Computed values

Task: estimate the HSE06 result for HfIrPdGa (space group F-43m).
Answer: computed band gap 0.0 eV

Q: What does HSE06 give for a (001) slab of CrInBi₂O₆ (space group No. 14) (outermost layer BiO, subsurface O, from the bulk band edges)?
A: The conduction band minimum below the vacuum level is 2.1 eV.

Experimentally, BAs (F-43m) has a volume of 13.63 Å³/atom (diffraction).
Task: estimate the PET-OMat-S (machine-learned potential) result for cubic BAs (space group F-43m).
Answer: cell volume per atom 14 Å³ per atom

Q: What does r2SCAN give for the (001) surface of Zr4PSe5 (space group C2/m) (ending in half a plane of Se over Se and Zr)?
A: The work function Φ is 5.3 eV.

Task: estimate the r2SCAN result for GaPtCoTi (space group No. 119) (P = 2 GPa).
Answer: a 3.867 Å, lattice constant c 7.173 Å, density 11.50 g/cm3, mean NN distance 2.637 Å, minimum first-shell distance around Ga 2.637 Å and longest Ga–neighbour distance in the first coordination sphere 2.735 Å

Q: What does r²SCAN with HSE06 band edges give for Zr on Sm's site in SmOF (space group R-3m)?
A: The emission linewidth at 300 K for hole capture by the 0 charge state is 0.69 eV.

Q: What does HSE06, as a correction to r²SCAN give for the (100) surface of RbLiO (space group Pnma)?
A: The surface electron affinity (EA) from the HSE06 hybrid functional is -0.41 eV and the surface IP (HSE06, most stable facet) is 2.87 eV.

Q: What does r2SCAN give for Zn₂Ag₂Sr (space group No. 139)?
A: The optical reflectivity R at 450 nm is 77 %, the optical reflectivity R at 550 nm is 79 %, the optical reflectivity R at 633 nm is 79 % and the optical reflectivity R at 650 nm is 79 %.

Task: estimate the r²SCAN+rVV10 result for GaTeI (space group No. 31).
Answer: formation energy -0.5 eV per atom

Q: What does r²SCAN+rVV10 with HSE06 band edges give for AlF₃(011̄2) with an AlN(101̄0) overlayer?
A: The valence-band offset (AlN minus AlF₃) is 4.26 eV and the conduction-band offset (AlN minus AlF₃) is -0.838 eV.

Task: estimate the r2SCAN result for CaCuAu (space group P-6m2).
Answer: 400–700 nm absorption cross section per volume of a sphere in water in the small-particle limit 22 μm²/μm³ and 700–1350 nm absorption cross section per volume of a sphere in water in the small-particle limit 12 μm²/μm³

Q: What does r²SCAN+rVV10 give for a (101) slab of RuLa₃N₄F (space group No. 140)?
A: The work function Φ is 2.9 eV.

Q: What does r2SCAN give for AgPdZrHf (space group No. 99)?
A: The magnitude of the Zr quadrupole coupling constant is 15.6 MHz, the position of the highest-frequency peak in the zirconium NQR spectrum is 4.67 MHz, the zz component of the Pd electric-field-gradient tensor in its principal axis system is -8.43 ×10²¹ V/m², the EFG asymmetry (Pd) is 0.00, the magnitude of the Pd quadrupole coupling constant is 135 MHz and the position of the highest-frequency peak in the palladium NQR spectrum is 40.4 MHz.

Task: estimate the r²SCAN+rVV10 result for Ga₂Ca₂Se₂S₃ (space group No. 164).
Answer: mean Bader basin volume V_Bader of Ca 12.8 Å^3, mean Bader basin volume V_Bader of Ga 14.5 Å^3, mean Bader basin volume V_Bader of Se 34.2 Å^3 and mean Bader basin volume V_Bader of S 31.1 Å^3

Task: estimate the r2SCAN result for CuCo₂Zr (space group No. 123).
Answer: shear modulus μ 88.3 GPa, modulus of elasticity in tension 226 GPa, Poisson ratio (ν) 0.28, density 8.67 g/cm3, hydrostatic bulk modulus 169 GPa and universal anisotropy index (5G_V/GR + KV/KR − 6) 0.44

Task: estimate the SevenNet-0 (machine-learned potential) result for V₃Ta₂ (space group No. 69) (P = 12 GPa).
Answer: lowest optical-branch frequency at the BZ center (negative for an imaginary mode) 54.31 1/cm

Q: What does r2SCAN give for PtPdMg₃ (space group No. 63)?
A: The ε″ (interband, 3 eV) is 8.2 and the ε″ (interband, 5 eV) is 4.0.

Task: estimate the r2SCAN result for KGeH₃ (potassium germyl) (space group No. 62).
Answer: formation energy -0.2 eV per atom

Q: What does r²SCAN with HSE06 band edges give for an O dopant on an As site (O_As) in Ga₂₇As₂₆N (space group No. 1) (Wyckoff position 1a (0.87, 0.5, 0.22)) (remark: further charges may be stable)?
A: The zero-phonon line for hole capture in charge state -1 is 0.78 eV and the classical barrier height Eb for nonradiative h⁺ capture at q = -1 is 0.00 eV.

Q: What does r2SCAN give for V₄La₃SrO₁₆ (space group No. 115)?
A: The Sr-projected mean phonon frequency is 141 1/cm, the La-projected mean phonon frequency is 123 1/cm, the V-projected mean phonon frequency is 388 1/cm and the O-projected mean phonon frequency is 393 1/cm.

Experimentally, HfS0.5Se1.5 (alloy, P-3m1) has a band gap of 1.35 eV (300 K, optical absorption edge).
Task: estimate the rev-vdW-DF2 result for ordered HfS₀.₅Se₁.₅ (space group No. 156).
Answer: computed max. energy gap near EF 0.342 eV and computed energy of the lowest unoccupied state relative to the highest occupied state 0.342 eV

Task: estimate the r²SCAN+SOC result for electrons in the conduction band of SnBi₁₂O₂₀ (space group No. 197).
Answer: thermopower S with 1e+18 carriers/cm³ at 900 K -681 μV K⁻¹, thermopower S with 1e+19 carriers/cm³ at 900 K -483 μV K⁻¹, thermopower S with 1e+20 carriers/cm³ at 900 K -287 μV K⁻¹ and thermopower S with 1e+21 carriers/cm³ at 900 K -107 μV K⁻¹

Q: What does r2SCAN give for GaRhNiTi (space group No. 119)?
A: The 11 component of the elastic stiffness tensor in Voigt notation is 241 GPa, the 12 component of the elastic stiffness tensor in Voigt notation is 185 GPa, the 13 component of the elastic stiffness tensor in Voigt notation is 164 GPa, the 33 component of the elastic stiffness tensor in Voigt notation is 279 GPa, the 44 component of the elastic stiffness tensor in Voigt notation is 91.4 GPa and the 66 component of the elastic stiffness tensor in Voigt notation is 150 GPa.

Q: What does r²SCAN+rVV10 with HSE06 band edges give for P-3m1 CaMg2Sb2(10-11) on C2/c Ta2O5(100)?
A: The valence-band offset (CaMg₂Sb₂ minus Ta₂O₅) is 4.30 eV and the conduction-band offset (CaMg₂Sb₂ minus Ta₂O₅) is 0.787 eV.

Task: estimate the r2SCAN result for FeSr₂N₂ (space group No. 2).
Answer: VB effective density of states at 300 K 2.4e+20 cm^-3, energy offset ΔE to the next same-spin valence band 0.01 eV and energy distance to the opposite-spin VBM 0.04 eV

Q: What does PBEsol give for a neutral Se-on-Pb antisite (next to 5 S and 1 Se) in Pb2SSe (space group P4/nmm) (32-atom cell, from the pure elements)?
A: The defect formation enthalpy ΔHf is 2.7 eV.

Q: What does r2SCAN give for Mg₇Sr₆Na₅ (space group No. 164)?
A: The cell volume per atom is 36 Å³ per atom.

Q: What does r2SCAN give for OsCoRe₃ (space group No. 11) (remark: the magnetic order is undecided)?
A: The site magnetic moment (max.) is 0.94 Bohr magnetons, the saturation magnetic polarisation Js is 0.13 T, the magnitude of the spin polarization at the Fermi level is 7 % and the ferromagnetic stabilization energy relative to the lowest competing magnetic order is 2 meV per magnetic atom.

Q: What does r2SCAN give for InZn₇Ba₂ (space group No. 115)?
A: The formation energy is -0.2 eV per atom.

Task: estimate the r²SCAN+rVV10 result for C₁₄H₁₆N₂NiO₆ (space group No. 14).
Answer: minimum H–O interatomic distance 0.98 Å, minimum H–C interatomic distance 1.08 Å, minimum C–O interatomic distance 1.26 Å, minimum N–C interatomic distance 1.34 Å and minimum Ni–O interatomic distance 2.05 Å

Q: What does LDA give for Cu3Au-type Ir₃Sc?
A: The DOS within ~0.2 eV of EF is 0.989 states/eV per atom, the average band velocity magnitude at EF is 4.176 10⁵ m/s, the arithmetic mean of the Voigt and Reuss shear moduli is 135.7 GPa, the Hill-averaged Young's modulus is 351.9 GPa, the second-order elastic constant C11 is 394.5 GPa and the second-order elastic constant C12 is 236.3 GPa.

Task: estimate the HSE06 result for ScPd₃S₄ (space group No. 223).
Answer: computed band gap 0.0 eV